{"compound": "Zr2P3Se", "space_group": "P4mm", "method": "r²SCAN+rVV10", "magnetic moment [μB/atom]": 0.0}
{"compound": "LaRhP", "space_group": "P-6m2", "method": "PBEsol with the coupling to phonons", "Sommerfeld coefficient γ [mJ/(mol K²)]": 10.97}
{"compound": "Ca7Mg5Te4O24", "space_group": "P1", "method": "r²SCAN, of the electrons alone, at long wavelengths", "refractive index": 1.854, "birefringence": 0.011}
{"compound": "zinc-blende GaAs", "space_group": "F-43m", "system": "-2% biaxial strain in the (001) plane", "experiment": "unstrained GaAs (F-43m): volume = 22.59 Å³/atom (diffraction)", "method": "PET-MAD-S 1.6 (machine-learned potential)", "volume [Å³/atom]": 22}
{"compound": "GeS2 (germanium disulfide)", "space_group": "Pmc21", "method": "r²SCAN+rVV10 with independent particles and HSE06's gap", "electronic permittivity by independent particles": 5.66, "spread of the onset of absorption between polarisations [eV]": 0.86, "limiting solar efficiency of a film 500 nm thick [%]": 6.7, "absorption coefficient at 589 nm [per μm]": 0.00}
{"compound": "calcite CaCO3", "space_group": "R-3c", "system": "-1.5% uniaxial strain along [0001]", "experiment": "unstrained CaCO3 (R-3c): thermal conductivity = 5.52 W/(m K) (along c, 273 K); unstrained CaCO3 (calcite, R-3c): thermal conductivity = 3.57 W/(m K) (polycrystal, 298 K, average over crystal orientations), thermal conductivity = 4.6 W/(m K) (single crystal, in the basal plane, 273 K)", "method": "PBEsol", "lowest optical phonon at the zone centre (negative if imaginary) [cm⁻¹]": 94.58, "mean lattice thermal conductivity at 300 K [W/(m K)]": 3.089, "lattice thermal conductivity across the c axis at 300 K [W/(m K)]": 3.067, "lattice thermal conductivity along the c axis at 300 K [W/(m K)]": 3.133, "mean lattice thermal conductivity at 300 K with a single isotope of each element [W/(m K)]": 3.098}
{"compound": "Cs2HgO2", "space_group": "I4/mmm", "method": "HSE06", "calculated least direct gap [eV]": 3.58}
{"compound": "RbCaI3", "space_group": "Cmcm", "method": "HSE06", "calculated band gap [eV]": 4.7}
{"compound": "CdGa4As4S", "space_group": "R3m", "method": "PET-OMat-S (machine-learned potential)", "formation energy [eV/atom]": -0.4}
{"compound": "TaOI2", "space_group": "Pmmn", "method": "HSE06", "calculated least direct gap [eV]": 1.87}
{"compound": "La3Ru8B6", "space_group": "Fmmm", "method": "r2SCAN", "volume [Å³/atom]": 14}
{"compound": "Zn2SeTe", "space_group": "P-4m2", "system": "at 6 GPa", "method": "PBEsol", "lattice constant a [Å]": 4.033, "lattice constant c [Å]": 5.664, "density [g/cm³]": 6.079, "mean distance to the nearest neighbour [Å]": 2.434, "shortest distance from Zn to its first shell of neighbours [Å]": 2.403, "longest distance from Zn to its first shell of neighbours [Å]": 2.529}
{"compound": "TiCuAl", "space_group": "I4mm", "method": "EAM (force field)", "remark": "doubtful: it relaxed to a cell whose proportions differ from the given one's by over 8%", "lowest optical phonon at the zone centre (negative if imaginary) [cm⁻¹]": 160.3}
{"compound": "ReCl4 (rhenium tetrachloride)", "space_group": "P2/c", "method": "r²SCAN+rVV10", "largest atomic moment [μB]": 1.63, "magnetisation [T]": 0.00, "lead of parallel spins over the best other order [meV per magnetic atom]": -15}
{"compound": "Zn2Fe3MoO8", "space_group": "R-3m", "method": "r²SCAN+U", "formation energy [eV/atom]": -1.8}
{"compound": "AlAs (aluminum arsenide)", "system": "-0.8% equibiaxial strain in (111)", "experiment": "unstrained AlAs (zincblende, F-43m): electron mass = 0.35 m_e (300 K)", "method": "PBE", "electron effective mass [m_e]": 0.32}
{"compound": "Ta2NbN5", "space_group": "Cmcm", "method": "r2SCAN", "calculated band gap [eV]": 1.4}
{"compound": "RbB2F7", "space_group": "Pc", "method": "r²SCAN+rVV10", "formation energy [eV/atom]": -3.2}
{"compound": "NaLaMgSb2", "space_group": "P3m1", "method": "r2SCAN", "density [g/cm³]": 4.63, "cohesive energy [eV/atom]": 3.29}
{"compound": "CaSnO2(OH)2", "space_group": "Fdd2", "method": "r²SCAN+rVV10", "density [g/cm³]": 4.58, "cohesive energy [eV/atom]": 4.74}
{"compound": "CaPtO3", "space_group": "Cmcm", "method": "HSE06", "magnetic moment [μB/atom]": 0.0}
{"compound": "Cu2Zn2O3", "space_group": "C2", "method": "r2SCAN", "volume [Å³/atom]": 13}
{"compound": "NaCdP", "space_group": "P63/mmc", "method": "r²SCAN+rVV10", "density [g/cm³]": 4.21, "cohesive energy [eV/atom]": 2.38}
{"compound": "HfAs2 (hafnium diarsenide)", "space_group": "Pnma", "method": "r²SCAN+rVV10", "density [g/cm³]": 9.76, "energy above competing phases [meV/atom]": -36, "cohesive energy [eV/atom]": 5.15, "states at Fermi level [per eV per atom]": 0.09}